Calculated properties

Compound & Symmetry & System & Functional & Remark & Result & expt. \\
\hline
tetragonal CoMgGe & P4/nmm, No. 129 & (001) surface, top layer Mg, then Ge & r2SCAN meta-GGA & - & surface formation energy 0.88 J/m2 & - \\
tetragonal Lu$_2$Ba$_3$O$_6$ & I4/mmm, No. 139 & - & r2SCAN meta-GGA & - & shear modulus μ 43 GPa & - \\
orthorhombic Pt$_2$MgAgO$_6$ & Cmmm, No. 65 & T = 600 K & r2SCAN meta-GGA & - & cubic anharmonic force as a percentage of the harmonic force at classical thermal displacements 18; percentage contribution of four-phonon processes to the scattering of heat-carrying phonons 18; coherence contribution to lattice thermal conductivity in percent 5 & - \\
monoclinic Th$_2$GaTl$_3$Te$_6$ & C2/m, No. 12 & - & r²SCAN+rVV10 & - & nearest-neighbour Th–Te distance 2.98 Å; nearest-neighbour Ga–Te distance 3.19 Å; nearest-neighbour Tl–Te distance 3.36 Å & - \\
δ-SnAu & P6$_3$/mmc, No. 194 & +3% strain along [1-100], no Poisson relaxation & r²SCAN+D3(BJ) & - & electronic density of states near the Fermi level (within about 0.2 eV) 0.326 states/eV per atom; avg. Fermi velocity v$_F$ 11.79 10⁵ m/s & - \\
monoclinic GaCuSeS & Cc, No. 9 & - & r2SCAN meta-GGA & - & nearest-neighbour Cu–S distance 2.27 Å; nearest-neighbour Ga–S distance 2.31 Å; nearest-neighbour Ga–Se distance 2.41 Å & - \\
Tl2NpGeS4 & P2/m & - & r²SCAN+rVV10 shifted to the HSE06 gap & - & calculated absorption onset relative to the band gap 0.36 eV; threshold energy for direct absorption of 10 per micrometer 2.61 eV; absorption coefficient at 589 nm from direct transitions 5.1 per μm; maximum theoretical PV efficiency for a 0.5-micrometer-thick absorber (direct absorption only) 22.3 % & - \\
triclinic PuCuNa$_2$Cl$_8$ & P-1, No. 2 & - & r²SCAN+rVV10 & - & hull distance 45 meV/atom; cohesive energy per atom 3.48 eV per atom; density 3.45 g/cm3; ΔH$_f$ (incl. SOC) -1.779 eV per atom & - \\
Co in place of Ti at the interface of Ti5Si3(0001) on Si(111) & - & 1.95×10¹⁴ per cm² & HSE06 hybrid DFT & another sort of site lies lower; a nearly equal site gives another shift; an idealized interface; the same calculation in r2SCAN failed its lab check & n-type Schottky barrier height 0.57 eV; hole Schottky barrier height 0.59 eV & - \\
Fm-3m Ag(110) on Im-3 IrAs3(110), fit 3 & - & - & r²SCAN+rVV10 & this method failed a lab check: work of separation & interfacial work of separation 2.05 J/m2 & - \\
monoclinic Ag$_2$Au$_5$ & C2/c, No. 15 & (001) surface, 3.7 Å thin film & rev-vdW-DF2 & doubtful: it includes the strain energy of another functional's geometry & surface formation energy 1.23 J/m2 & - \\
monoclinic silver fluorosulfate & P2$_1$, No. 4 & C on the O site (CO), at (0.49, 0.76, 0.25), Wyckoff 2a & r²SCAN with HSE06 band edges & - & ε(+1/0) − E$_v$ 0.97 eV; E$_c$ − ε(+1/0) 3.42 eV; ε(0/-1) − E$_v$ 2.56 eV; E$_c$ − ε(0/-1) 1.83 eV; ε(-1/-2) − E$_v$ 3.61 eV; E$_c$ − ε(-1/-2) 0.79 eV & - \\
Zr13Re2Te12 & I4 & middle pair & HSE06 hybrid DFT & - & electronic density of states near the Fermi level (within about 0.4 eV) 0.420 states/eV per atom & - \\
NdCuW2O8 & P-1 & - & r²SCAN with spin–orbit coupling & The undoped crystal's own electrons and holes change the coefficient by 10 μV/K or more up to 10¹⁸ per cm³ at 900 K, and the second set's often at heavier doping and lower temperature too. Those values hang on the gap, and on giving electrons and holes the same relaxation time. r2SCAN usually makes a gap too narrow. In the DFT code and without spin-orbit coupling, HSE06 gives these bands a gap of 2.52 eV & undoped Seebeck coefficient at 900 K in the density-of-states scattering model -710 μV K⁻¹ & - \\
Ba2CaZn3F12 & R-3m & - & r²SCAN shifted to the HSE06 gap & - & ordinary refractive index at 589 nm 1.51; RI at 589 nm (along c) 1.52 & - \\
SiP & C2/m & - & HSE06 hybrid DFT & - & V/N 22.6 A^3/atom & SiP (Cmc21): volume = 20.64 Å³/atom (293 K, diffraction) \\
cubic IrVSi & F-43m, No. 216 & - & HSE06 hybrid DFT & - & calculated E$_{gap}$ 1.15 eV & - \\
rhombohedral sulfur & - & - & r²SCANh & - & calculated E$_{gap}$ 3.06 eV & S (Fddd): band gap = 2.6 eV (300 K) \\
Pd20Te7 & R-3 & - & r2SCAN meta-GGA & - & fraction of the positive contribution to thermal expansion canceled by modes with negative Grüneisen parameters at 300 K (r2SCAN) 1 %; fully quasi-harmonic mean linear thermal expansivity at T = 300 K computed with r2SCAN 15.4 ×10⁻⁶ K⁻¹; abs(mean α$_L$ − 21 × 10⁻⁶/K) at 300 K (r²SCAN) 7.8 ×10⁻⁶ K⁻¹ & - \\
monoclinic VNbSr$_2$O$_6$ & C2/m, No. 12 & - & r²SCAN+U & - & density 5.54 g/cm3 & - \\
Mg3Y2 & P4/mmm & neutral Mg vacancy (site 4 of 4), 40-atom cell & HSE06 hybrid DFT & - & electronic density of states near the Fermi level (within about 0.4 eV) 0.695 states/eV per atom & - \\
CdAs2 & I4122 & -2.25% uniaxial strain along [110], other dimensions held & DFT (PBEsol) & - & min. optical phonon freq. at Γ (imag. as negative) 45.85 cm⁻¹ & - \\
hexagonal Bi$_5$MgLa$_3$ & P6$_3$/mcm, No. 193 & - & r²SCAN+rVV10 & - & EFG tensor eigenvalue V$_{zz}$ for Mg -0.02 ×10²¹ V/m² & - \\
Ca2OBr2 & Pnma & (100) surface & r2SCAN meta-GGA & - & surface formation energy 0.23 J/m2 & - \\